{"formula": "C12H11Br2HgN3O2", "sg": "P-1", "xc": "r2SCAN+rVV10 shifted to the HSE06 gap", "n (λ = 589 nm, E at 37° to a)": 1.73, "RI at 589 nm (vibration direction 21° from b)": 2.05, "n (λ = 589 nm, E at 31° to c)": 2.12}
{"formula": "TaB2", "sg": "P-3m1", "case": "Rh on the Ta site (Rh_Ta), site fraction 1/18", "xc": "DFT (r2SCAN)", "substitution energy E_sub [eV]": 1.53}
{"formula": "CrSiTe3", "sg": "R-3", "measured": "saturation moment per atom = 0.56 μB (single crystal, 2 K, vibrating sample magnetometry)", "xc": "r2SCAN+rVV10", "net magnetization [μB per atom]": 0.60}
{"formula": "Ta2CN", "sg": "P-6m2", "xc": "DFT (r2SCAN)", "lattice parameter along the a axis [Å]": 2.990, "cell parameter along the c axis [Å]": 11.48}
{"formula": "Na2SrCoO4", "sg": "I-4", "xc": "r2SCAN+U", "calculated smallest direct gap [eV]": 1.40}
{"formula": "NiRh3Ir", "sg": "P-1", "xc": "DFT (r2SCAN)", "density of states at the Fermi energy [per eV per atom]": 1.24}
{"formula": "MnFeCo2Pd4", "sg": "Pmm2", "xc": "DFT (PBEsol)", "volume per atom [Å3/atom]": 13.1}
{"formula": "TiS3", "sg": "Cmcm", "xc": "r2SCAN + spin-orbit coupling", "remark": "The undoped crystal's own electrons and holes change the coefficient by 10 μV/K or more up to 10¹⁹ per cm³ at 600 K and up to 10¹⁹ at 900 K, and the second set's often at heavier doping and lower temperature too. Those values hang on the gap, and on giving electrons and holes the same relaxation time. r2SCAN usually makes a gap too narrow. HSE06 gives these bands a gap of 1.00 eV", "intrinsic Seebeck coefficient at 300 K with DOS scattering [μV K⁻¹]": 227, "intrinsic Seebeck coefficient at 600 K with DOS scattering [μV K⁻¹]": 116, "intrinsic Seebeck coefficient at 900 K with DOS scattering [μV K⁻¹]": 72}
{"formula": "rhombohedral CsGeBr3", "xc": "r2SCAN + spin-orbit coupling", "intrinsic Seebeck coefficient at 600 K with DOS scattering [μV K⁻¹]": 838, "intrinsic Seebeck coefficient at 900 K with DOS scattering [μV K⁻¹]": 606}
{"formula": "Zr2VAu", "sg": "P4/mmm", "xc": "DFT (r2SCAN)", "average spin moment m_s per V site including the moments it induces [μ_B]": 1.76}
{"formula": "GaSnS2", "sg": "I4/mcm", "xc": "DFT (r2SCAN)", "ħω_p (intraband, unscreened) [eV]": 3.62, "minimum unscreened plasma energy over polarizations [eV]": 2.24, "lowest plasmon energy [eV]": 2.55, "width of the transparency window above the plasmon [eV]": 0.00, "opaque-surface solar absorptance α_sol [%]": 63}
{"formula": "La2Ir2Si", "sg": "C2/c", "xc": "DFT (LDA)", "compression modulus [GPa]": 122}
{"formula": "YSc2In3Se6", "sg": "C2/m", "xc": "DFT (PBEsol)", "volume per atom [Å3/atom]": 25.2}
{"formula": "antiperovskite Ca3BiN", "sg": "Pm-3m", "case": "H in an interstitial position (H_i), at the chemical potential limit most favorable to the defect", "xc": "r2SCAN with HSE06 band edges", "remark": "further charges may be stable", "formation energy at the VBM for charge state +1 [eV]": 0.12, "formation energy at the VBM for charge state -1 [eV]": 2.12}
{"formula": "C4H4Li2O6", "sg": "Cc", "case": "temperature: 300 K", "xc": "r2SCAN+rVV10", "lattice thermal conductivity along the c axis within a single 100 nm grain [W/(m·K)]": 1.1}
{"formula": "(011)-oriented Y2Se2S surface", "sg": "Immm", "case": "Se-terminated, with Y beneath, from the bulk band edges", "xc": "r2SCAN+rVV10", "surface IP [eV]": 5.94}
{"formula": "ordered Mg0.2Cd0.8Te", "sg": "I-4m2", "case": "Mg on the Cd site (Mg_Cd), at (0, 0, 0.4), Wyckoff 4e, for the growth condition that minimizes the defect's E_f", "xc": "r2SCAN+rVV10 with HSE06 band edges", "defect formation energy E^f for a mid-gap Fermi level [eV]": 0.01}
{"formula": "GeOSe", "sg": "P2_1/c", "xc": "r2SCAN+rVV10 shifted to the HSE06 gap", "n_∞": 2.16, "electronic part of the relative permittivity (ε_el)": 4.67, "refractive index n (λ = 589 nm)": 2.27, "long-wavelength refractive-index anisotropy": 0.533, "refractive-index anisotropy at 589 nm": 0.640, "V-number": 14}
{"formula": "delafossite PdCoO2", "case": "sheared by +3.6% between the [11-20] and [1-100] axes", "measured": "unstrained PdCoO2 (delafossite, R-3m): band gap = 0 eV (metallic, no gap)", "xc": "DFT (r2SCAN)", "calculated energy band gap [eV]": 0.00}
{"formula": "(201)-oriented TaPt3 surface", "sg": "Pmmn", "xc": "DFT (r2SCAN)", "work function [eV]": 5.10}
{"formula": "Cu2Sb3", "sg": "R-3c", "xc": "DFT (r2SCAN)", "ħω_p (intraband, unscreened) [eV]": 5.91, "lowest plasmon energy [eV]": 15.57, "plasmonic quality factor −ε_1/ε_2 at 633 nm": 1.3, "opaque-surface solar absorptance α_sol [%]": 20, "luminous transmittance T_lum for a 10 nm thin film [%]": 17, "spectral width of the indefinite-permittivity range [eV]": 0.00}
{"formula": "Cd2BeO3", "sg": "Cmc2_1", "xc": "DFT (r2SCAN)", "energy above the convex hull [meV per atom]": 82, "cohesive energy (E_coh) [eV/atom]": 4.16, "density [g cm⁻³]": 6.47}
{"formula": "Hf2TiS5Se", "sg": "Cm", "case": "+3% uniaxial strain along [100]", "xc": "RS-DDH", "calculated E_g^dir [eV]": 1.124}
{"formula": "NiAs-type MgTe", "sg": "P63/mmc", "xc": "HSE06 + spin-orbit coupling", "relaxation-time-normalized electrical conductivity of the undoped crystal at 600 K [×10¹⁸ per Ω m s]": 3.1e-05, "relaxation-time-normalized electrical conductivity of the undoped crystal at 900 K [×10¹⁸ per Ω m s]": 0.0033}
{"formula": "CsNaTe", "sg": "P-6m2", "xc": "WC", "average electron effective mass [m_e]": 0.23}
{"formula": "Hf6CoSn2", "sg": "P-62m", "xc": "DFT (r2SCAN)", "shear modulus G [GPa]": 71.7, "elastic modulus [GPa]": 181, "ν": 0.27, "density [g cm⁻³]": 12.3, "bulk modulus −V(∂P/∂V) [GPa]": 129, "A^U": 0.32}
{"formula": "NaCeTi2O6", "sg": "R32", "xc": "r2SCAN+U", "VB effective density of states at 300 K [cm^-3]": 4.4e+20, "splitting between the top valence band and the next same-spin band [eV]": 1.95, "energy spacing ΔE between the α- and β-spin valence-band tops [eV]": 2.00}
{"formula": "ZnCrO3", "sg": "C2/c", "xc": "r2SCAN+U", "VB effective density of states at 300 K [cm^-3]": 1e+20, "splitting between the top valence band and the next same-spin band [eV]": 0.29, "energy spacing ΔE between the α- and β-spin valence-band tops [eV]": 1.24}
{"formula": "NbTiS3Te", "sg": "P3m1", "xc": "optB88-vdW", "remark": "doubtful: it includes the strain energy of another functional's geometry", "formation enthalpy [eV/atom]": -1.19}
{"formula": "Na3AuS2", "sg": "R-3c", "measured": "volume = 23.31 Å³/atom (diffraction)", "xc": "DFT (PBEsol)", "volume per atom [Å3/atom]": 23.1}
{"formula": "SrAs", "sg": "P-6m2", "xc": "r2SCAN+rVV10", "per-atom electron population of the occupied As(4s) states": 1.8, "normalized first moment of the occupied As 4s projected density of states about the VBM [eV]": -9.90, "per-atom electron population of the occupied As(4p) states": 4.4, "normalized first moment of the occupied As 4p projected density of states about the VBM [eV]": -1.79}
{"formula": "MnRuSi2", "sg": "P4/mmm", "xc": "DFT (r2SCAN)", "mean Bader effective charge Q_B of Mn [e]": -0.11, "mean Bader effective charge Q_B of Ru [e]": -0.83, "mean Bader effective charge Q_B of Si [e]": 0.47}